First-principles data

1. MoB-type WB: vdW-DF3-opt2 bulk modulus B_0 352 GPa [observed: bulk modulus = 381 GPa (powder, radial X-ray diffraction in a diamond anvil cell to 36 GPa)]
2. Ba2SnTe3 (space group P-3m1): r²SCAN+rVV10 bulk modulus B_0 36 GPa
3. Y5As3 (space group P63/mcm): r2SCAN meta-GGA bulk modulus B_0 80 GPa
4. ordered Mg2Ga0.5Al0.5 (space group Amm2): r2SCAN meta-GGA bulk modulus B_0 50 GPa
5. Fe6AlSi5 (space group Immm): PET-OMat-S (machine-learned potential) bulk modulus B_0 231 GPa
6. Ca2ZnO3 (space group P-3m1): DFT (PBEsol) bulk modulus B_0 133 GPa
7. Bi23TcTe24Se24 (space group Cm): r2SCAN meta-GGA bulk modulus B_0 18 GPa
8. Mn4SiAsP2 (space group Pmm2): r2SCAN meta-GGA bulk modulus B_0 86 GPa
9. MgSn4Se5 (space group R-3m): r²SCAN+rVV10 bulk modulus B_0 58 GPa
10. Mg3In8 (space group C2/m): r2SCAN meta-GGA bulk modulus B_0 45 GPa
11. MgY2Zn2Cd2 (space group C2/m): r2SCAN meta-GGA bulk modulus B_0 64 GPa
12. Ba2Cu3ZnF14 (space group C2/c): r2SCAN meta-GGA bulk modulus B_0 73 GPa
13. Sc2NiAl3 (space group P63/mmc): r2SCAN meta-GGA bulk modulus B_0 108 GPa
14. Ca3IrN3 (space group P6_3/m): r2SCAN meta-GGA bulk modulus B_0 92 GPa
15. CrFeB3 (space group Cmcm): r2SCAN meta-GGA bulk modulus B_0 245 GPa
16. ordered Mg1.5Zn0.5Pd (space group Cmmm): PET-OMAD-S (machine-learned potential) bulk modulus B_0 82 GPa
17. Sc8CoAg2 (space group C2/m): r2SCAN meta-GGA bulk modulus B_0 69 GPa
18. B20 OsSi: r2SCAN meta-GGA bulk modulus B_0 224 GPa
19. LaRh4In6 (space group I-42m): r2SCAN meta-GGA bulk modulus B_0 104 GPa
20. CaAg2SiSe4 (space group I222): HISS bulk modulus B_0 35 GPa
21. CdIn6Sb4Se4 (space group F-43m): r²SCAN+rVV10 bulk modulus B_0 38 GPa
22. Cs2OsF6 (space group P-3m1): r2SCAN meta-GGA bulk modulus B_0 25 GPa
23. GaTaO4 (space group Immm): DFT (PBEsol) bulk modulus B_0 214 GPa
24. CuGaSeS (space group Cc): r2SCAN meta-GGA bulk modulus B_0 77 GPa
25. Ba6Sc3AlO12 (space group Amm2): rigid-ion Morse (force field) bulk modulus B_0 97 GPa
26. CuGeON (space group Pmc21): r2SCAN meta-GGA bulk modulus B_0 79 GPa
27. ZnWO4 (space group P2/c): rev-vdW-DF2 bulk modulus B_0 148 GPa [observed: bulk modulus = 145 GPa (wolframite, powder, high-pressure x-ray diffraction)]
28. Na2NHSO3 (space group Pccn): r2SCAN meta-GGA bulk modulus B_0 28 GPa
29. CsRbK2Au2P2 (space group Pm): PET-OMat-S (machine-learned potential) bulk modulus B_0 16 GPa
30. B2CSe (space group I-42d): DFT-LDA bulk modulus B_0 210 GPa
31. V7Ir (space group Im-3m): r2SCAN meta-GGA bulk modulus B_0 226 GPa
32. La2PdZn2 (space group C2/m): r2SCAN meta-GGA bulk modulus B_0 61 GPa